At the DFT-LDA level, Ag₂AlGaO₄ (R3̄m, rhombohedral) shows a heat of formation of -1.93 eV/atom.

According to r2SCAN meta-GGA, SrYNpO₆ (P3̄1c, trigonal) has a heat of formation of -3.18 eV/atom.

According to r2SCAN meta-GGA, Am₆WO₁₂ (R3̄, rhombohedral) has a heat of formation of -3.13 eV/atom.

At the r2SCAN meta-GGA level, ZrSi2O6 (P-31m) shows a heat of formation of -3.18 eV/atom.

At the r2SCAN meta-GGA level, YCu₃ (Pmmn, orthorhombic) (NSP calculation) shows a heat of formation of -0.17 eV/atom.

At the optB86b-vdW level, NaCaB₅O₆(OH)₆·5H₂O (P1̄, triclinic) shows a heat of formation of -1.70 eV/atom.

At the r²SCAN+rVV10 level, BeIn₂Se₄ (I4̄, tetragonal) shows a heat of formation of -0.75 eV/atom.

According to r²SCAN+D3, Zr₅Sn₃ (P6₃/mcm, hexagonal) has a heat of formation of -0.67 eV/atom. Measurements on Zr5Sn3 (P63/mcm) find a formation enthalpy of -569.6 kJ/mol (direct synthesis calorimetry).

According to r2SCAN meta-GGA, BaSrF (P4/nmm, tetragonal) has a heat of formation of -2.07 eV/atom.

At the r2SCAN meta-GGA level, TiTa5Nb4 (C2/m) shows a heat of formation of 0.02 eV/atom.

According to r2SCAN meta-GGA, Ti4RuAg (P4/mmm) has a heat of formation of -0.29 eV/atom.

At the r²SCAN+rVV10 level, CaYTe2 (R-3m) shows a heat of formation of -1.72 eV/atom.

According to revTPSS, Pb₄SO₃ (P4̄3m, cubic) has a heat of formation of -0.72 eV/atom.

At the r2SCAN meta-GGA level, Ni₄AuSn₃ (P4/mmm, tetragonal) shows a heat of formation of 0.01 eV/atom.

According to HSE06 hybrid DFT, Al₅Ge₃ (P1, triclinic) (remark: doubtful: it relaxed to a cell whose proportions differ from the given one's by over 8%) has a heat of formation of 0.13 eV/atom.

According to r²SCAN+rVV10, Mg3Si4O10(OH)2 (P-1) has a heat of formation of -2.84 eV/atom. Measurements on Mg3Si4O10(OH)2 (P-1) find a formation enthalpy of -1415 kcal/mol (298 K).

At the r²SCAN+U+rVV10 level, Ra₂CuBr₆ (P2₁/c, monoclinic) shows a heat of formation of -1.80 eV/atom.

According to PBEsol+D3(BJ), BeZnS₂ (I4̄2d, tetragonal) (remark: doubtful: it includes the strain energy of another functional's geometry) has a heat of formation of -1.02 eV/atom.

At the GGA-PBEsol level, Rb₂CO₃ (P2₁/c, monoclinic) shows a heat of formation of -1.81 eV/atom. Experiment gives it a formation enthalpy of -1133 kJ/mol, or -1.9571 eV/atom (monoclinic, 298 K).

At the r2SCAN meta-GGA level, PbBrCl (Pnma, orthorhombic) shows a heat of formation of -1.24 eV/atom.

At the r2SCAN meta-GGA level, Li₃Cr₂TiSe₆ (C2/m, monoclinic) shows a heat of formation of -1.19 eV/atom.

At the r2SCAN meta-GGA level, VPd₅As (P4/mmm, tetragonal) shows a heat of formation of -0.36 eV/atom.

According to r²SCAN+U, CsVOF₃ (Pbam, orthorhombic) has a heat of formation of -3.01 eV/atom.

According to r2SCAN meta-GGA, Y₃Zn₈ (Immm, orthorhombic) has a heat of formation of -0.40 eV/atom.